When TiV2MoO6 (space group R3) is calculated with r²SCAN+SOC (remark: doubtful), the magnetic moment is 0.20 Bohr magnetons per atom.
When Mn on Nb's site in scheelite LuNbO4 (space group I41/a) is calculated with hybrid DFT (HSE06), the transition level ε(+2/+1) measured from the VBM is 0.07 eV, the transition level ε(+2/+1) measured down from the CBM is 5.28 eV, the transition level ε(+1/0) measured from the VBM is 0.74 eV, the transition level ε(+1/0) measured down from the CBM is 4.62 eV, the transition level ε(0/-1) measured from the VBM is 2.26 eV and the transition level ε(0/-1) measured down from the CBM is 3.09 eV.
When amorphous Sb25Ge11Se64 is calculated with r²SCAN+rVV10 (remark: a learned potential made the glass), the clamped-ion relative permittivity is 8.59 and the static dielectric constant is 22.4.
We ran r²SCAN+SOC on LaNbNi10 (space group Pmmm) and found that its magnetization due to electron spin is 0.23 T.
When Ba2Sn (space group Pnma) is calculated with r²SCAN+SOC (remark: The undoped crystal's own electrons and holes change the coefficient by 10 μV/K or more up to 10¹⁹ per cm³ at 600 K and up to 10²⁰ at 900 K, and the second set's often at heavier doping and lower temperature too. Those values, of which some even have their sign reversed, hang on the gap, and on giving electrons and holes the same relaxation time. r2SCAN usually makes a gap too narrow. HSE06 gives these bands a gap of 0.38 eV), the conductivity-to-relaxation-time ratio (undoped, c direction, 300 K) is 0.0043 ×10¹⁸ per Ω m s, the conductivity-to-relaxation-time ratio (undoped, c direction, 600 K) is 0.14 ×10¹⁸ per Ω m s and the conductivity-to-relaxation-time ratio (undoped, c direction, 900 K) is 0.64 ×10¹⁸ per Ω m s.
When BaSrCdSbP (space group Cmc21) is calculated with r²SCAN+rVV10, the E above hull is 6 meV atom⁻¹, the E_coh per atom is 3.46 eV atom⁻¹, the theoretical density is 5.14 g/cm³ and the formation energy with SOC is -1.094 eV atom⁻¹.
We ran DFT (r2SCAN) on ScVMn4 (space group R3m) and found that its shortest Mn–Mn bond length is 2.48 Å, its NN Sc–Mn separation is 2.85 Å and its NN V–Mn separation is 2.94 Å.
We ran DFT (r2SCAN) on Cu2Au6Al (space group P4_2/mnm) and found that its imaginary part of the interband dielectric function at 0.5 eV is 97, its imaginary part of the interband dielectric function at 0.75 eV is 50, its imaginary part of the interband dielectric function at 1 eV is 30, its imaginary part of the interband dielectric function at 1.25 eV is 15, its imaginary part of the interband dielectric function at 1.5 eV is 9.3 and its imaginary part of the interband dielectric function at 2 eV is 5.4.
We ran HSE06, as a correction to r²SCAN+rVV10 on the (100) surface of Ag2HgGeSe2S2 (space group C2) (remark: about 0.3 eV more on a face of like energy) and found that its surface ionisation energy calculated with HSE06 is 5.50 eV and its depth of the HSE06 conduction band edge below the vacuum level at the most stable surface is 4.46 eV.
We ran DFT (r2SCAN) on Ba2MgPuO6 (space group Fm-3m) and found that its NN Pu–O separation is 2.06 Å, its NN Mg–O separation is 2.11 Å and its NN Ba–O separation is 2.95 Å.
When La2N (space group P-3m1) is calculated with r²SCAN+rVV10, the interlayer spacing in the crystal is 6.57 Å and the minimum interatomic separation between neighbouring layers is 4.27 Å.
We ran DFT (r2SCAN) on Al at infinite dilution in δ-AuSn (remark: it replaces Sn) and found that its enthalpy of solution at saturation is 0.33 eV and its volume change ΔV is -9.4 Å³ per solute atom.
When Ba2MgIn7 (space group P-4m2) is calculated with DFT (r2SCAN), the DOS(EF) is 0.27 per eV per atom.
We ran r²SCAN+rVV10 on C8H8DyNO9 (space group P-1) and found that its hole effective mass mh* at 2° from [100] is 6.9 m₀ and its hole mass mh at 11° off the b-axis is 37 m₀.
We ran DFT (r2SCAN) on Co7Zn (space group Fm-3m) and found that its Vzz(Zn) is 0.00 ×10²¹ V/m².
We ran r²SCAN+rVV10 on P4/mmm MnIr(112) on Pnma YAlO3(001) (remark: this method failed a lab check: work of separation) and found that its work of interfacial separation is 2.08 J/m².
We ran r²SCAN+SOC on BiSbTe2S (space group R3m) (remark: The undoped crystal's own electrons and holes change the coefficient by 10 μV/K or more up to 10¹⁸ per cm³ at 300 K, up to 10¹⁹ at 600 K and up to 10²⁰ at 900 K, and the second set's often at heavier doping and lower temperature too. Those values hang on the gap, and on giving electrons and holes the same relaxation time. r2SCAN usually makes a gap too narrow. HSE06 gives these bands a gap of 0.05 eV) and found that its Sa (undoped, 600 K) is -66 uV/K, its intrinsic Scc(600 K) is 184 uV/K and its intrinsic Scc(900 K) is 232 uV/K.
We ran DFT (r2SCAN) on amorphous Pr0.8Hf0.2O1.6/4H-SiC (remark: a learned potential made the glass) and found that its dielectric layer mass density is 7.003 g/cm³ and its insulator ε∞ is 4.206.
When a W0.5Mo0.5Se2/PtSeTe van der Waals heterostructure is calculated with HSE06 with r²SCAN's spin-orbit shift, the calculated energy gap of the bottom layer is 1.13 eV and the calculated energy gap of the top layer is 1.76 eV.
We ran r²SCAN+rVV10 on HgSn2Bi2 (space group P4/mbm) and found that its calculated VBM–CBM gap is 0.00 eV.
We ran r²SCAN+rVV10 on ScSeI (space group Pmmn) and found that its Vzz(Sc) is 0.58 ×10²¹ V/m², its asymmetry parameter η of the Sc EFG tensor is 0.09, its Sc quadrupolar coupling constant CQ (absolute value) is 3.07 MHz, its highest Sc NQR frequency is 0.657 MHz, its Vzz(Se) is 2.28 ×10²¹ V/m² and its asymmetry parameter η of the Se EFG tensor is 0.40.
When Ca3Ga3TaSi2O14 (space group P321) is calculated with r²SCAN0, the calculated VBM–CBM gap is 7.17 eV.
When ThSe4Br6 (space group P-1) is calculated with r²SCAN+rVV10, the average QTAIM charge of Th is 2.45 e, the average QTAIM charge of Se is 0.28 e and the average QTAIM charge of Br is -0.59 e.
We ran r²SCANh on lanthanum zirconium oxide (space group Fd-3m) and found that its magnetic moment is 0.00 Bohr magnetons per atom.
We ran DFT (r2SCAN) on Cu2GaAlTe2S2 (space group C2) and found that its bulk modulus B0 is 67 GPa.
We ran DFT-PBEsol on the (100) TaNb4Si3 surface (space group I4/mcm) (10.0 Å thick film) and found that its calculated VBM–CBM gap is 0.00 eV.
We ran hybrid DFT (HSE06) on the (100) SrV4O9 surface (space group P4/n) (top layer O, then VO, from the bulk band edges) and found that its surface ionization energy is 8.16 eV.
We ran DFT (r2SCAN) on Pd4Pt4Te (space group I4/mmm) and found that its maximum ρλ over the transport axes is 11.9 ×10⁻¹⁶ Ω m².
We ran DFT (r2SCAN) on titanium monoboride (space group Pnma) and found that its zero-point lattice expansion ΔV/V is 0.74 % of volume, its equilibrium volume at 300 K is 10.70 Å³ per atom, its ρ(300 K) is 4.55 g/cm³, its static-lattice bulk modulus is 214 GPa, its bulk modulus K at T = 0 K is 209 GPa and its bulk modulus K at T = 300 K is 207 GPa. In experiments on it, the volume is 10.67 Å³/atom (diffraction) and the density is 4.57 g/cm³.
When HfPdPtIn (space group F-43m) is calculated with DFT (r2SCAN), the total DOS at the Fermi energy calculated with SOC is 0.49 per eV per atom.
When Ba8RhAu2 (space group C2/m) is calculated with r²SCAN+rVV10, the total DOS at the Fermi energy calculated with SOC is 0.89 per eV per atom.
When Ag2PTeSe4 (space group P1) is calculated with r²SCAN+rVV10, the imaginary part of the interband dielectric function at 0.5 eV is 0.54, the imaginary part of the interband dielectric function at 0.75 eV is 3.2, the imaginary part of the interband dielectric function at 1 eV is 8.7, the imaginary part of the interband dielectric function at 1.25 eV is 8.2, the imaginary part of the interband dielectric function at 1.5 eV is 9.1 and the imaginary part of the interband dielectric function at 2 eV is 9.4.